Calculated properties

DFT-PBEsol predicts that Lu substituting for Y in Y2ScGa2 (P4/mbm) (1 in 12) has an a of 7.383 Å, a lattice constant c of 4.204 Å, a ⟨dNN⟩ (dopant site, 6-fold coordination) of 3.017 Å and a change in average atomic volume of -0.481 %.
DFT-r2SCAN predicts that CaMgPb2P4 (#5) has an a of 8.809 Å, a b lattice parameter of 11.82 Å, a lattice constant c of 6.229 Å, a crystallographic density Dx of 4.365 g/cm³ and an average distance from each atom to its closest neighbor of 2.618 Å.
DFT-r2SCAN gives IrIn2BiO8 (Cmmm) (-0.8% biaxial strain in the (001) plane) an a of 6.692 Å, a b lattice parameter of 6.872 Å, a lattice constant c of 6.593 Å, a crystallographic density Dx of 8.313 g/cm³, an average distance from each atom to its closest neighbor of 2.011 Å and a d_min(In–first shell) of 2.122 Å.
DFT-HSE06 predicts that Na2LaYSe4 (#10) has an a of 7.374 Å, a b lattice parameter of 4.241 Å, a lattice constant c of 7.349 Å, a crystallographic density Dx of 4.518 g/cm³, an average distance from each atom to its closest neighbor of 2.944 Å and an angle β between the conventional lattice vectors a and c of 109.4 degrees.
DFT-r2SCAN predicts that Pt2AuAg3 (#164) has an a of 5.643 Å, a lattice constant c of 7.137 Å, a crystallographic density Dx of 15.37 g/cm³, an average distance from each atom to its closest neighbor of 2.820 Å and a smallest interatomic separation of 2.819 Å.
DFT-r2SCAN predicts that Y3MoO6 (R-3) has an a of 9.480 Å, a lattice constant c of 10.90 Å, a crystallographic density Dx of 5.387 g/cm³, an average distance from each atom to its closest neighbor of 2.164 Å and a mean separation ⟨d⟩ between yttrium and its 6 closest neighbors of 2.280 Å.
r2SCAN+D3(BJ) gives ScSbSe2Te (#1) an a of 3.967 Å, a b lattice parameter of 7.187 Å and a lattice constant c of 10.16 Å.
DFT-r2SCAN predicts that a Pt dopant on an Au site in AuCu5Zn2 (#55) (1/4 substitution) has an a of 5.274 Å, a b lattice parameter of 10.48 Å, a lattice constant c of 3.666 Å, a ⟨dNN⟩ (dopant site, 12-fold coordination) of 2.632 Å and a change in average atomic volume of -0.583 %.
HSEsol gives NaB3O5 (P21/c) an a of 8.953 Å, a b lattice parameter of 11.018 Å, a lattice constant c of 12.024 Å and a beta of 90.59 degrees.
r2SCAN+D3(BJ) gives 4H-tin disulfide (P = 3 GPa) an a of 3.620 Å, a lattice constant c of 11.25 Å, a crystallographic density Dx of 4.754 g/cm³, an average distance from each atom to its closest neighbor of 2.550 Å, a d_min(Sn–first shell) of 2.549 Å and a maximum first-shell bond length around tin of 2.552 Å. Experimentally, SnS2 (P-3m1) at ambient pressure has a density of 4.5 g/cm³ (288 to 298 K). Experimentally, SnS2 (berndtite-4H, P63mc) at ambient pressure has a = 3.65, c = 11.8 Å.
DFT-PBEsol predicts that MnCr2Se4 (#2) has an a of 3.572 Å, a b lattice parameter of 6.234 Å, a lattice constant c of 6.783 Å, a crystallographic density Dx of 6.095 g/cm³, an average distance from each atom to its closest neighbor of 2.495 Å and a d_min(Mn–first shell) of 2.552 Å.
DFT-r2SCAN predicts that ordered Sn0.25Si0.75 (#187) has an a of 4.024 Å, a lattice constant c of 13.37 Å, a crystallographic density Dx of 3.595 g/cm³, an average distance from each atom to its closest neighbor of 2.421 Å, a d_min(Sn–first shell) of 2.529 Å and a maximum first-shell bond length around tin of 2.606 Å.
DFT-r2SCAN predicts that 10H-zinc sulfide (#186) has an a of 3.810 Å, a lattice constant c of 31.14 Å, a crystallographic density Dx of 4.134 g/cm³ and an average distance from each atom to its closest neighbor of 2.333 Å. Experiment gives it a = 3.824, c = 31.2 Å (wurtzite 10H). Experiment gives ZnS (wurtzite, P63mc) a density of 4.088 g/cm³.
AM05 predicts that modified-fluorite ruthenium dioxide has an a of 4.815 Å. In the lab, it shows a = 4.859 Å (time-of-flight neutron powder diffraction).
SCAN predicts that ε-Cu3Sn (Cmcm) has an a of 5.496 Å, a b lattice parameter of 47.731 Å and a lattice constant c of 4.236 Å. In the lab, it shows a = 5.519, b = 47.768, c = 4.332 Å (293 K, diffraction, on the paper's own axes).
DFT-r2SCAN gives LaPtAu2 (#15) (uniaxially strained by +0.8% along [100]) an a of 5.386 Å, a b lattice parameter of 13.74 Å, a lattice constant c of 5.337 Å, a crystallographic density Dx of 13.93 g/cm³, an average distance from each atom to its closest neighbor of 2.817 Å and a d_min(Pt–first shell) of 2.744 Å.
DFT-PBEsol predicts that EuAgSeF (#129) (uniaxially strained by +1% along [110]) has an a of 4.079 Å, a lattice constant c of 9.060 Å, a crystallographic density Dx of 7.882 g/cm³, an average distance from each atom to its closest neighbor of 2.620 Å, a d_min(Se–first shell) of 2.756 Å and a maximum first-shell bond length around selenium of 2.756 Å. In experiments on unstrained EuAgSeF (P4/nmm), a = 4.154, c = 9.218 Å (293 K, diffraction).
DFT-r2SCAN predicts that potassium uranate (#139) has an a of 4.340 Å, a lattice constant c of 13.20 Å, a crystallographic density Dx of 5.078 g/cm³ and an average distance from each atom to its closest neighbor of 2.212 Å. Measurements on K2UO4 (I4/mmm) find a = 4.332, c = 13.188 Å (powder, 295 K, X-ray diffraction).
DFT-r2SCAN gives Ti2W2Co2NiPt (#65) (+0.5% equibiaxial strain in (001)) an a of 7.377 Å, a b lattice parameter of 7.589 Å, a lattice constant c of 3.868 Å, a crystallographic density Dx of 12.81 g/cm³, an average distance from each atom to its closest neighbor of 2.590 Å and a d_min(Pt–first shell) of 2.646 Å.
optB86b-vdW predicts that NaBaP3O9 (#19) has an a of 5.739 Å, a b lattice parameter of 11.070 Å and a lattice constant c of 12.300 Å. In experiments on NaBaP3O9 (P212121), a = 5.785, b = 11.055, c = 12.278 Å (diffraction, on the paper's own axes).
r2SCAN+D3(BJ) gives Ge2S2SeTe (#6) (+0.5% equibiaxial strain in (100)) an a of 6.278 Å, a b lattice parameter of 3.427 Å, a lattice constant c of 6.418 Å, a crystallographic density Dx of 5.002 g/cm³, an average distance from each atom to its closest neighbor of 2.461 Å and a d_min(Ge–first shell) of 2.361 Å.
DFT-r2SCAN predicts that monoclinic barium bismuthate (#12) (-1.5% equibiaxial strain in (001)) has an a of 10.49 Å, a b lattice parameter of 6.065 Å, a lattice constant c of 6.241 Å, a crystallographic density Dx of 8.006 g/cm³, an average distance from each atom to its closest neighbor of 2.256 Å and a d_min(Ba–first shell) of 2.702 Å. Experiment gives BaBiO3 (monoclinic distorted perovskite, C2/m) a = 6.182, b = 6.136, c = 8.663 Å (ceramic, 300 K, X-ray powder diffraction, on the paper's own axes). Experiment gives unstrained BaBiO3 (orthorhombic) a density of 7.88 g/cm³.
DFT-PBE predicts that stephanite (Ag5SbS4) has an a of 7.736 Å, a b lattice parameter of 12.530 Å and a lattice constant c of 9.206 Å. Measurements on it find a = 7.84, b = 12.47, c = 8.54 Å (diffraction, on the paper's own axes).
DFT-PBEsol predicts that Y2TiCu6 (#191) has an a of 7.290 Å, a lattice constant c of 3.097 Å, a crystallographic density Dx of 7.071 g/cm³ and an average distance from each atom to its closest neighbor of 2.543 Å.
DFT-PBEsol predicts that thallium vanadium sulfide (#217) has an a of 7.441 Å. As measured, it has a = 7.497 Å (cubic).
DFT-PBE gives Cu2MgSiS4 (#31) an a of 7.603 Å, a b lattice parameter of 6.458 Å and a lattice constant c of 6.217 Å. Experiment gives Cu2MgSiS4 (Pmn21) a = 7.563, b = 6.448, c = 6.179 Å (293 K, diffraction, on the paper's own axes).
DFT-r2SCAN gives La4Sn2O (P21/m) an a of 6.755 Å, a b lattice parameter of 6.959 Å and a lattice constant c of 9.707 Å.
DFT-r2SCAN predicts that HfSiC2 (#186) (P = 5 GPa) has an a of 3.329 Å, a lattice constant c of 10.63 Å, a crystallographic density Dx of 7.503 g/cm³, an average distance from each atom to its closest neighbor of 1.930 Å, a d_min(Hf–first shell) of 2.063 Å and a maximum first-shell bond length around hafnium of 2.214 Å.
vdW-DF-cx gives CdI2-type tin diselenide an a of 3.835 Å and a lattice constant c of 6.051 Å. Measurements on it find a = 3.811, c = 6.137 Å (powder X-ray diffraction).
DFT-r2SCAN predicts that ordered Ge0.5Si0.5C (#115) (P = 10 GPa) has an a of 3.111 Å, a lattice constant c of 4.391 Å, a crystallographic density Dx of 4.873 g/cm³, an average distance from each atom to its closest neighbor of 1.887 Å, a d_min(Ge–first shell) of 1.940 Å and a maximum first-shell bond length around germanium of 1.940 Å.
B3LYP gives ammonium chloride phase III an a of 3.924 Å.
DFT-r2SCAN predicts that Sc4AuZn3 (#123) has an a of 4.733 Å and a lattice constant c of 6.659 Å.